DFT results

BaNiNp2S4 [Cmcm, No. 63] | r2SCAN | energy above the convex hull: 34 meV atom⁻¹ | E_coh: 5.34 eV per atom | N(E_F): 0.12 per eV per atom | bare Sommerfeld coefficient: 2.16 mJ/(mol K²) | ρ: 7.12 g/cm³ | formation energy E_f calculated with spin–orbit coupling (SOC): -1.888 eV per atom
Mo | PBEsol | average linear thermal expansion coefficient at 300 K: 5.011 ppm/°C | Grüneisen coefficient at a temperature of 300 K: 1.651 | isobaric heat capacity at 300 K: 23.79 J/(mol K) | entropy at 298.15 K: 28.79 J/(mol K); vs lab value: linear thermal expansion coefficient = 5 10⁻⁶/K (bcc, 273 to 373 K), Grüneisen parameter = 1.6 (bcc), heat capacity = 24.9 J/(mol K) (294 K, drawn), standard entropy = 28.56 J/(mol K) (298 K)
ordered BaSe0.25S0.75 [P2/m, No. 10] | r2SCAN+rVV10 | phonon entropy at 50 K: 11.6 J/(mol K) | phonon entropy at 100 K: 32.2 J/(mol K) | phonon entropy at 200 K: 61.6 J/(mol K) | phonon entropy at 298 K: 80.6 J/(mol K) | phonon entropy at 600 K: 114.8 J/(mol K) | phonon entropy at 1000 K: 140.0 J/(mol K)
Nb5Mo4Co (110) [P4/mmm, No. 123], 4.5 Å film | PBEsol+DMFT | coefficient of the T-linear term in the electronic heat capacity: 31.10 mJ/(mol K²)
Zr5TaSi4 [P4/m, No. 83] | r2SCAN | energy above the convex hull: 7 meV atom⁻¹ | E_coh: 6.41 eV per atom | N(E_F): 0.58 per eV per atom | bare Sommerfeld coefficient: 13.6 mJ/(mol K²) | ρ: 6.85 g/cm³ | formation energy E_f calculated with spin–orbit coupling (SOC): -0.898 eV per atom
OsAsP [Pmn21, No. 31] | r2SCAN, harmonic | high-to-low edge ratio of the lowest-lying vibrational band gap at the r2SCAN level (1 if no gap opens): 1.05 | r2SCAN ZPE: 46.9 meV atom⁻¹ | phonon entropy at 298 K calculated with r2SCAN: 72.9 J/(mol K)
ordered Mg0.5Zn0.5In [P4/mmm, No. 123] | r2SCAN | energy above the convex hull: 88 meV atom⁻¹ | E_coh: 2.01 eV per atom | N(E_F): 0.34 per eV per atom | bare Sommerfeld coefficient: 1.62 mJ/(mol K²) | ρ: 6.26 g/cm³
NbWSiP [Imm2] | PBEsol+DMFT | coefficient of the T-linear term in the electronic heat capacity: 1.308 mJ/(mol K²)
TiFeAl [Cmcm, No. 63] | r2SCAN | energy above the convex hull: 42 meV atom⁻¹ | E_coh: 4.63 eV per atom | N(E_F): 0.61 per eV per atom | bare Sommerfeld coefficient: 4.35 mJ/(mol K²) | ρ: 5.06 g/cm³
3R-WS2 [R3m, No. 160] | r2SCAN+rVV10 | 300 K volume: 18.26 A^3/atom | theoretical density at a temperature of 300 K: 7.52 g/cm³ | static bulk modulus: 39 GPa | bulk modulus of elasticity at 0 K: 37 GPa | bulk modulus of elasticity at 300 K: 36 GPa | isobaric heat capacity at 300 K: 63.3 J/(mol K); vs lab value: volume = 17.74 Å³/atom (diffraction), density = 7.73 g/cm³ (3R); WS2 (P63/mmc): bulk modulus = 61 GPa, heat capacity = 63.5 J/(mol K) (298 K)
Ti3Cu [Pm-3n, No. 223] | PBEsol | lowest Γ-point phonon frequency excluding acoustic modes (imaginary reported as negative): 133.0 cm^-1 | average linear thermal expansion coefficient at 300 K: 9.583 ppm/°C | Grüneisen coefficient at a temperature of 300 K: 1.444 | isobaric heat capacity at 300 K: 97.56 J/(mol K) | entropy at 298.15 K: 122.16 J/(mol K)
CaYNi [C2/m, No. 12] | r2SCAN | energy above the convex hull: 87 meV atom⁻¹ | E_coh: 3.78 eV per atom | N(E_F): 0.79 per eV per atom | bare Sommerfeld coefficient: 5.61 mJ/(mol K²) | ρ: 3.84 g/cm³
Ti2VPtN [P4/mmm, No. 123] | PBEsol+DMFT | coefficient of the T-linear term in the electronic heat capacity: 11.295 mJ/(mol K²)
Sr2BiSnS5 [Cmc21, No. 36] | r2SCAN+rVV10 | energy above the convex hull: 75 meV atom⁻¹ | E_coh: 4.13 eV per atom | N(E_F): 0.16 per eV per atom | bare Sommerfeld coefficient: 3.33 mJ/(mol K²) | ρ: 4.80 g/cm³ | formation energy E_f calculated with spin–orbit coupling (SOC): -1.288 eV per atom
Zr5Ga2C3 [R-3m, No. 166] | r2SCAN | phonon entropy at 50 K: 23 J/(mol K) | phonon entropy at 100 K: 75 J/(mol K) | phonon entropy at 200 K: 173 J/(mol K) | phonon entropy at 298 K: 250 J/(mol K) | phonon entropy at 600 K: 406 J/(mol K) | phonon entropy at 1000 K: 530 J/(mol K)
Ba2AuAl6Si4 [R-3m, No. 166] | r2SCAN | energy above the convex hull: 17 meV atom⁻¹ | E_coh: 4.05 eV per atom | N(E_F): 0.17 per eV per atom | bare Sommerfeld coefficient: 5.2 mJ/(mol K²) | ρ: 4.18 g/cm³ | formation energy E_f calculated with spin–orbit coupling (SOC): -0.390 eV per atom
AgCu2O4 [Imma, No. 74], -0.5% biaxial strain in the (010) plane | PBEsol+DMFT | coefficient of the T-linear term in the electronic heat capacity: 11.396 mJ/(mol K²)
LiPd6Bi [P4/mmm] | r2SCAN | energy above the convex hull: 22 meV atom⁻¹ | E_coh: 3.81 eV per atom | N(E_F): 0.61 per eV per atom | bare Sommerfeld coefficient: 11.44 mJ/(mol K²) | ρ: 11.2 g/cm³ | formation energy E_f calculated with spin–orbit coupling (SOC): -0.223 eV per atom
Ca2Pt7 [R-3m, No. 166] | r2SCAN | energy above the convex hull: 0.0 meV atom⁻¹ | E_coh: 5.63 eV per atom | N(E_F): 0.45 per eV per atom | bare Sommerfeld coefficient: 9.54 mJ/(mol K²) | ρ: 14.58 g/cm³ | formation energy E_f calculated with spin–orbit coupling (SOC): -0.721 eV per atom
SrRhZn3 [P4/nmm, No. 129] | r2SCAN | energy above the convex hull: 4 meV atom⁻¹ | E_coh: 2.71 eV per atom | N(E_F): 0.44 per eV per atom | bare Sommerfeld coefficient: 5.20 mJ/(mol K²) | ρ: 6.24 g/cm³
SrVO3Cl [Pnma, No. 62] | r2SCAN | phonon entropy at 50 K: 13.2 J/(mol K) | phonon entropy at 100 K: 45.0 J/(mol K) | phonon entropy at 200 K: 101.4 J/(mol K) | phonon entropy at 298 K: 145.2 J/(mol K) | phonon entropy at 600 K: 235.8 J/(mol K) | phonon entropy at 1000 K: 309.0 J/(mol K)
pyrite-type ZnO2 | r2SCAN | phonon entropy at 50 K: 2.4 J/(mol K) | phonon entropy at 100 K: 12.3 J/(mol K) | phonon entropy at 200 K: 36.3 J/(mol K) | phonon entropy at 298 K: 57.3 J/(mol K) | phonon entropy at 600 K: 102.3 J/(mol K) | phonon entropy at 1000 K: 138.6 J/(mol K)
NiTe2 [P63/mmc, No. 194] | PBEsol+DMFT | coefficient of the T-linear term in the electronic heat capacity: 4.542 mJ/(mol K²); vs lab value: NiTe2 (P-3m1): Sommerfeld coefficient = 4.59 mJ/(mol K²) (from the low-temperature heat capacity, on a single crystal)
Zr2CuAg [P4mm, No. 99] | r2SCAN | energy above the convex hull: 38 meV atom⁻¹ | E_coh: 4.64 eV per atom | N(E_F): 0.56 per eV per atom | bare Sommerfeld coefficient: 5.32 mJ/(mol K²) | ρ: 7.86 g/cm³
Y5Sn2Sb2 [Cmce, No. 64] | r2SCAN+rVV10 | energy above the convex hull: 11 meV atom⁻¹ | E_coh: 4.92 eV per atom | N(E_F): 0.58 per eV per atom | bare Sommerfeld coefficient: 12.33 mJ/(mol K²) | ρ: 6.07 g/cm³ | formation energy E_f calculated with spin–orbit coupling (SOC): -1.118 eV per atom
Mg6RhIn2 [P-62m, No. 189] | PBEsol+DMFT | coefficient of the T-linear term in the electronic heat capacity: 7.848 mJ/(mol K²)
GaCrSnO6 [P42nm, No. 102] | r2SCAN+U | C_V,m at 50 K: 17.1 J/(mol K) | C_V,m at 100 K: 56.7 J/(mol K) | C_V,m at 200 K: 126.0 J/(mol K) | C_V,m at 298 K: 165.6 J/(mol K) | C_V,m at 600 K: 206.1 J/(mol K) | C_V,m at 1000 K: 217.8 J/(mol K)
RbLiS [P4/nmm, No. 129] | PBEsol | lowest Γ-point phonon frequency excluding acoustic modes (imaginary reported as negative): 74.99 cm^-1 | average linear thermal expansion coefficient at 300 K: 27.60 ppm/°C | linear thermal expansion coefficient perpendicular to the c axis at 300 K: 28.74 ppm/°C | linear expansion coefficient α_∥c at 300 K: 25.31 ppm/°C | Grüneisen coefficient at a temperature of 300 K: 1.347 | isobaric heat capacity at 300 K: 70.86 J/(mol K)
orthorhombic NdCoO3 | r2SCAN+U | phonon entropy at 50 K: 5.0 J/(mol K) | phonon entropy at 100 K: 21.0 J/(mol K) | phonon entropy at 200 K: 59.0 J/(mol K) | phonon entropy at 298 K: 93.0 J/(mol K) | phonon entropy at 600 K: 168.0 J/(mol K) | phonon entropy at 1000 K: 229.0 J/(mol K)
NbMo5Pt2 [P-4m2, No. 115] | PBEsol+DMFT | coefficient of the T-linear term in the electronic heat capacity: 27.832 mJ/(mol K²)
Co4NiCu3 [R-3m], +0.5% biaxial strain in the (10-10) plane | PBEsol+DMFT | coefficient of the T-linear term in the electronic heat capacity: 133.44 mJ/(mol K²)
α-Al2O3 [R-3c, No. 167] | r2SCAN | phonon entropy at 50 K: 0.5 J/(mol K) | phonon entropy at 100 K: 4.5 J/(mol K) | phonon entropy at 200 K: 25.0 J/(mol K) | phonon entropy at 298 K: 51.0 J/(mol K) | phonon entropy at 600 K: 118.0 J/(mol K) | phonon entropy at 1000 K: 177.0 J/(mol K); vs lab value: standard entropy = 50.9 J/(mol K) (298.15 K, evaluated compilation)